First-principles data

According to r2SCANh, RbRu(CO3)2 (R-3) has a calculated electronic band gap of 1.87 eV.

At the HSE06@PBE level, InNaSe2 (R-3m) (pressure: 2 GPa) shows a calculated electronic band gap of 1.82 eV.

At the HSE level, AlC2LiN4 (Pnnm) shows a calculated electronic band gap of 4.46 eV.

At the r²SCAN level, LuZrO3F (P21) shows a calculated electronic band gap of 4.41 eV.

At the HSE level, LiTaS3 (Cmcm) shows a calculated electronic band gap of 0.60 eV.

According to DFT-LDA, MoReS4 (R3m) (at 3 GPa) has a calculated electronic band gap of 0.00 eV.

At the AM05+SOC level, platinum (uniaxial strain ∥ [110]: +3%) shows a calculated electronic band gap of 0.00 eV. When unstrained Pt (Fm-3m) is measured, the band gap is 0 eV (a metal, no gap).

According to PBE0@PBE, sodium antimony hexafluoride (Fm-3m) (pressure: 6 GPa) has a calculated electronic band gap of 8.82 eV.

At the revPBE+D3 level, an isolated sheet of CaCl4Zn shows a calculated electronic band gap of 4.20 eV.

According to HSE, K2Se5Tl8 (I422) has a calculated electronic band gap of 0.51 eV.

At the r2SCAN+rVV10 level, lead hafnium oxide (Pnma) shows a calculated electronic band gap of 2.65 eV. As measured, PbHfO3 (perovskite, Pbam) has a band gap of 3.4 eV (optical measurement).

According to HSE, (NS2F2)(BF4) (Imm2) has a calculated electronic band gap of 3.50 eV.

At the GGA-PBE level, TaW2 (I4/mmm) (on the lattice of TaNi2) shows a calculated electronic band gap of 0.00 eV.

At the r²SCAN level, HfNi2S2 (P-3m1) shows a calculated electronic band gap of 0.00 eV.

According to HSE, potassium isocyanate (Ima2) has a calculated electronic band gap of 6.36 eV.

According to AM05, palladium (pressure: 6 GPa) has a calculated electronic band gap of 0.00 eV. Experiment gives Pd (Fm-3m) at ambient pressure a band gap of 0 eV (a metal, no gap).

At the r²SCAN level, O6RbU2 (Cmcm) shows a calculated electronic band gap of 0.54 eV.

According to GGA-PBE, Ca4N4Ti (P-1) (NSP calculation) has a calculated electronic band gap of 0.93 eV.

At the HSE06+D3 level, uranyl metaborate (C2/c) shows a calculated electronic band gap of 4.92 eV.

At the optB88-vdW level, Al2GaNP2 (P3m1) ((0001)-plane biaxial strain: -2.25%) (remark: doubtful: the gap is so narrow that the bands may be crossed or inverted) shows a calculated electronic band gap of 0.08 eV.

According to r²SCAN, Ga3PdSr (Cmcm) has a calculated electronic band gap of 0.00 eV.

At the GGA-PBE level, Ce2Co3Si (R-3m) shows a calculated electronic band gap of 0.00 eV.

At the HSE level, Ba2NdBiO6 (C2/m) (remark: 4f levels left out) shows a calculated electronic band gap of 3.52 eV.

According to r²SCAN, B4MgTc (Immm) has a calculated electronic band gap of 0.00 eV.

At the r²SCAN level, B6CoMn6 (Cmmm) shows a calculated electronic band gap of 0.00 eV.

According to GGA-PBEsol, InNaS2 (C2/m) has a calculated electronic band gap of 1.79 eV. In experiments on InNaS2 (R-3m), the band gap is 2.3 eV.

At the HSEsol level, Ag3InK2Te4 (P42/nnm) shows a calculated electronic band gap of 1.33 eV.

At the revTPSS level, Ga2SeS (P-6m2) shows a calculated electronic band gap of 1.23 eV.

According to r2SCAN+rVV10, PtSeTe (P3m1) has a calculated electronic band gap of 0.00 eV.

At the HSE level, N3Sr2V (C2/c) shows a calculated electronic band gap of 2.59 eV.

At the HSE level, chalcopyrite N2NaP shows a calculated electronic band gap of 6.18 eV.

According to r²SCAN, As2LaZn (P4/nmm) has a calculated electronic band gap of 0.00 eV.